Simulation summary

HSE gives orthorhombic PtPb2O4 (Pbam) a calculated smallest direct gap of 1.55 eV, a calculated SOC-corrected band gap of 1.39 eV and a calculated direct band gap with SOC of 1.56 eV.

r2SCAN+U+rVV10 predicts that tetragonal WTl2Br6 (I4/m) has a calculated smallest direct gap of 1.44 eV and a calculated SOC-corrected band gap of 1.28 eV.

In the lab, HgTe (F-43m) shows a band gap of 0 eV (a semimetal, at an unstated temperature). In the lab, HgTe (zincblende, F-43m) shows a band gap of 0.0 eV (298 K, zero-gap, direct). HSE predicts that orthorhombic HgTe (Pnma) has a calculated smallest direct gap of 1.13 eV and a calculated SOC-corrected band gap of 0.46 eV.

HSE predicts that cubic PbSr4As4 (P-43n) has a calculated smallest direct gap of 0.95 eV.